{"compound": "Co2Ag2Al3", "space_group": "Cm", "system": "(010) surface, 4.3 Å film", "method": "PW91", "computed band gap [eV]": 0.00}
{"compound": "perovskite potassium magnesium fluoride", "space_group": "Pm-3m, #221", "system": "at 6 GPa", "method": "PBE", "volume [Å³/atom]": 12.6, "experiment": "KMgF3 (Pm-3m) at ambient pressure: volume 12.67 Å³/atom (diffraction)"}